{"compound": "Ti6CuSn2", "space_group": "P-62m", "method": "MACE-MPA-0 (machine-learned potential)", "remark": "without LO-TO splitting", "maximum zone-center phonon frequency (no LO-TO splitting) [cm-1]": 216}
{"compound": "CuGaSe2", "space_group": "P3m1", "method": "DFT-r2SCAN", "remark": "without LO-TO splitting", "maximum zone-center phonon frequency (no LO-TO splitting) [cm-1]": 277, "measured": "CuGaSe2 (I-42d): highest zone-centre phonon = 257 cm⁻¹ (polarised infrared reflectivity)"}
{"compound": "B-Ta2O5", "system": "-1% biaxial strain parallel to (001)", "method": "DFT-r2SCAN", "remark": "without LO-TO splitting", "maximum zone-center phonon frequency (no LO-TO splitting) [cm-1]": 964}
{"compound": "Ga2STe2", "space_group": "Imm2", "method": "DFT-r2SCAN", "remark": "without LO-TO splitting", "maximum zone-center phonon frequency (no LO-TO splitting) [cm-1]": 371}
{"compound": "HfCu2", "space_group": "P6/mmm", "system": "+2.25% biaxial strain parallel to (0001)", "method": "DFT-PBEsol", "remark": "without LO-TO splitting", "maximum zone-center phonon frequency (no LO-TO splitting) [cm-1]": 221}
{"compound": "Cs2LiInCl6", "space_group": "P-3m1", "method": "PET-OMat-S (machine-learned potential)", "remark": "without LO-TO splitting", "maximum zone-center phonon frequency (no LO-TO splitting) [cm-1]": 309, "measured": "Cs2LiInCl6 (R-3m): highest zone-centre phonon = 321 cm⁻¹ (powder, Raman)"}
{"compound": "InB3P4", "space_group": "R3m", "system": "under an applied pressure of 10 GPa", "method": "DFT-r2SCAN", "remark": "without LO-TO splitting", "maximum zone-center phonon frequency (no LO-TO splitting) [cm-1]": 863}
{"compound": "MgZr3O", "space_group": "Pm-3m", "method": "DFT-HSE06", "remark": "without LO-TO splitting", "maximum zone-center phonon frequency (no LO-TO splitting) [cm-1]": 462}
{"compound": "Cs2BiOF5", "space_group": "I4mm", "system": "on the lattice of Cs2VOF5", "method": "DFT-PBEsol", "remark": "without LO-TO splitting", "maximum zone-center phonon frequency (no LO-TO splitting) [cm-1]": 683}
{"compound": "YCo2Ge2", "space_group": "I4/mmm", "system": "-3% biaxial strain parallel to (001)", "method": "MACE-MPA-0 (machine-learned potential)", "remark": "without LO-TO splitting", "maximum zone-center phonon frequency (no LO-TO splitting) [cm-1]": 277}
{"compound": "Ba2GeO4", "space_group": "I4/mmm", "system": "[001] axis strained uniaxially by -1%", "method": "DFT-r2SCAN", "remark": "without LO-TO splitting", "maximum zone-center phonon frequency (no LO-TO splitting) [cm-1]": 549}
{"compound": "2H-WSe2", "method": "r2SCANh", "remark": "without LO-TO splitting", "maximum zone-center phonon frequency (no LO-TO splitting) [cm-1]": 315, "measured": "highest zone-centre phonon = 310 cm⁻¹ (resonant Raman scattering)"}